First-principles data

Ag2PtIn (P4/mmm); r2SCAN meta-GGA; V/N: 17.4 Å³/atom
Ti8IrPd3 (P4/mmm); r2SCAN meta-GGA; V/N: 15.8 Å³/atom
V2CoAl (Immm); DFT (PBEsol); V/N: 12.2 Å³/atom
tetragonal Fe2B (I4/mcm); r2SCAN meta-GGA; V/N: 9.2 Å³/atom [experiment: volume = 9.24 Å³/atom (diffraction)]
LiTaO3 (C2/m); r2SCAN meta-GGA; V/N: 11.7 Å³/atom [experiment: LiTaO3 (R3c): volume = 10.57 Å³/atom (293 K, diffraction)]
BSi2P (I-42d), +2.4% uniaxial strain along [100]; r2SCAN meta-GGA; V/N: 15.4 Å³/atom
Hf3V8Mo (R3m); r2SCAN meta-GGA; V/N: 15.7 Å³/atom
LaHg2Te (Cmcm); r²SCAN+rVV10; V/N: 28.5 Å³/atom
Pd7RhSe8 (P-4); r2SCAN meta-GGA; V/N: 20.0 Å³/atom
AcVO4 (P2_1/c); r²SCAN+rVV10; V/N: 14.7 Å³/atom
Ta2Mo3Ni (R-3m); r2SCAN meta-GGA; V/N: 15.8 Å³/atom
Mn2O3 (P-1); r²SCAN+U; V/N: 11.4 Å³/atom [experiment: Mn2O3 (Ia-3): volume = 10.43 Å³/atom (diffraction)]
ScIrO4 (P2/c); r2SCAN meta-GGA; V/N: 11.3 Å³/atom
BaRh2Ga3 (Cmcm); r2SCAN meta-GGA; V/N: 19.4 Å³/atom
half-Heusler TaCoSn (F-43m); r2SCAN meta-GGA; V/N: 17.3 Å³/atom
InPF6 (R-3); DFT (PBEsol); V/N: 14.6 Å³/atom
Ti2PtAl3 (Cmmm); DFT-LDA; V/N: 14.8 Å³/atom
Cu4AuZn3 (Pmma); r2SCAN meta-GGA; V/N: 13.0 Å³/atom
C8H26Ga2N4 (P-1); rVV10; V/N: 8.3 Å³/atom [experiment: volume = 9.65 Å³/atom (213 K, diffraction)]
cubic antiperovskite Ca3NSb; PET-OMAD-S+D3(BJ) (machine-learned potential); V/N: 21.2 Å³/atom [experiment: volume = 22.87 Å³/atom (diffraction)]
Li5BS4 (Pmmn); r2SCAN meta-GGA; V/N: 16.1 Å³/atom
NpN (Fm-3m); r2SCAN meta-GGA; V/N: 15.3 Å³/atom
Al2Sn2Se3S (Fmm2); AM05; V/N: 25.2 Å³/atom
Ce15B8N25 (R-3c); PBE0; V/N: 12.8 Å³/atom [experiment: volume = 13.38 Å³/atom (diffraction)]
TlCdRhCl6 (P312), -0.5% biaxial strain in the (10-10) plane; HISS+SOC; V/N: 28.6 Å³/atom
Nb6AuIn (Pm-3); r2SCAN meta-GGA; V/N: 18.2 Å³/atom
LaRhPdGa2 (P4/nmm); r2SCAN meta-GGA; V/N: 19.2 Å³/atom
V2MoTe6 (C2/m); r²SCAN+rVV10; V/N: 25.9 Å³/atom
C18H10F2N2O4 (P-1), at 2 GPa; r²SCAN+rVV10; V/N: 8.9 Å³/atom [experiment: C18H10F2N2O4 (P-1) at ambient pressure: volume = 10.92 Å³/atom (293 K, diffraction)]
PrAgPb (P6_3mc); r2SCAN meta-GGA; V/N: 26.8 Å³/atom
NiSb2 (Fm-3m); r2SCAN meta-GGA; V/N: 21.5 Å³/atom [experiment: NiSb2 (Pnnm): volume = 19.00 Å³/atom (diffraction)]
CaYSeS (P4mm); HISS; V/N: 23.1 Å³/atom